Experimental results

[measured] Lu(SiRu)2 (I4/mmm, Z = 2): unit cell volume = 161.1 Å³
[measured] Ca (γ, bcc, Im-3m, 2 atoms per cell, 773 K): unit cell volume = 90.28 Å³
[measured] SiO2 (P21212, 48 atoms per cell, diffraction): unit cell volume = 699.7 Å³
[measured] LaOBr (tetragonal layered, P4/nmm, Z = 2, powder XRD): unit cell volume = 127.8 Å³
[measured] PrRu4P12 (filled skutterudite, Im-3, Z = 2): unit cell volume = 520.1 Å³
[measured] MnCoGe (P63/mmc, 6 atoms per cell, neutron diffraction): unit cell volume = 75.69 Å³
[measured] Sm9Ga4 (I4/m, Z = 2, diffraction): unit cell volume = 724.4 Å³
[measured] TlMnCl3 (G0, cubic perovskite, Pm-3m, 5 atoms per cell, 330 K): unit cell volume = 126.5 Å³
[measured] K2VCuSe4 (Fddd, 64 atoms per cell, 293 K, diffraction): unit cell volume = 1753 Å³
[measured] Mn(ReO4)2 (trigonal, P-3m1, 11 atoms per cell): unit cell volume = 181.2 Å³
[measured] C2HO2N (P21/c, 24 atoms per cell, 293 K, diffraction): unit cell volume = 242.8 Å³
[measured] C16H14N4NiO6S4 (P-1, 45 atoms per cell, 173 K, diffraction): unit cell volume = 511.7 Å³
[measured] AsI3 (DO5, R-3, hexagonal axes, 24 atoms per cell): unit cell volume = 957.2 Å³
[measured] GaMo4Se8 (F-43m, Z = 4, 100 K, diffraction): unit cell volume = 1050 Å³
[measured] SrIn2Au2 (Pnma, Z = 4, 273 K, diffraction): unit cell volume = 482 Å³
[measured] C8H15Si (P-1, Z = 2, 178 K, diffraction): unit cell volume = 469.2 Å³